[r2SCAN+rVV10] tetragonal Tl4SBr2 (space group P4mm): atomic volume = 31.1 Å³ per atom
[r²SCAN] rhombohedral Co3Cu5O8 (space group R-3m): atomic volume = 10.0 Å³ per atom
[r²SCAN] monoclinic Ga2Te3 (space group Cc): atomic volume = 32.1 Å³ per atom
[PBE] rock-salt LaN (space group Fm-3m): atomic volume = 18.7 Å³ per atom [experimental value: volume = 18.30 Å³/atom (diffraction)]